Computed values

| Compound | Space group | Case | Functional | Remark | Result | expt. |
|---|---|---|---|---|---|---|
| Cl4Hg3Te | Pbca, #61 | - | r²SCAN+rVV10 | - | calculated least direct gap 2.56 eV; calculated band gap with spin-orbit coupling 2.54 eV | - |
| antifluorite magnesium plumbide | - | - | HSEsol | - | calculated least direct gap 0.73 eV | - |
| AgCu2F8In | I-4, #82 | - | r²SCAN+U | - | calculated least direct gap 0.88 eV | - |
| LiO6Sr3Tc | R-3c, #167 | - | hybrid DFT (HSE06) | - | calculated least direct gap 1.67 eV | - |
| NPaS | P4/nmm, #129 | - | hybrid DFT (HSE06) | - | calculated least direct gap 0.65 eV; calculated band gap with spin-orbit coupling 0.48 eV; calculated least direct gap with spin-orbit coupling 0.48 eV | - |
| S4Te2W3 | P3m1, #156 | - | hybrid DFT (HSE06) | - | calculated least direct gap 0.50 eV; calculated band gap with spin-orbit coupling 0.17 eV; calculated least direct gap with spin-orbit coupling 0.24 eV | - |
| PbBiO2Cl | Cmcm | on the r2SCAN structure | evGW0 | - | calculated least direct gap 3.62 eV | optical gap = 2.45 eV (at an unstated temperature, by diffuse reflectance, on a powder) |
| Cl6CsPbTb | P312, #149 | - | hybrid DFT (HSE06) | 4f levels left out | calculated least direct gap 5.63 eV | - |
| HfN4Sr4 | P-1, #2 | - | hybrid DFT (HSE06) | - | calculated least direct gap 1.88 eV; calculated band gap with spin-orbit coupling 1.75 eV; calculated least direct gap with spin-orbit coupling 1.88 eV | - |
| barium yttrium oxide | Pnma, #62 | - | hybrid DFT (HSE06) | - | calculated least direct gap 4.84 eV | - |
| ruarsite (AsRuS) | P21/c, #14 | - | hybrid DFT (HSE06) | - | calculated least direct gap 1.94 eV; calculated band gap with spin-orbit coupling 1.52 eV | optical gap = 1.2 eV (arsenopyrite type, 298 K, approximate, diffuse reflectance) |
| C10H11N3O2 | P-1 | - | hybrid DFT (HSE06) | - | calculated least direct gap 2.24 eV; calculated band gap with spin-orbit coupling 2.03 eV | - |
| BaLi3MnN3 | R-3, #148 | - | hybrid DFT (HSE06) | - | calculated least direct gap 2.28 eV | - |
| BaCaTe4 | P4/nbm, #125 | - | hybrid DFT (HSE06) | - | calculated least direct gap 1.58 eV | - |
| In2N5Sc3 | R3m, #160 | - | DFT (r2SCAN) | - | calculated least direct gap 1.77 eV | - |
| TbUSe4 | C2/m | - | hybrid DFT (HSE06) | 4f levels left out | calculated least direct gap 1.74 eV | - |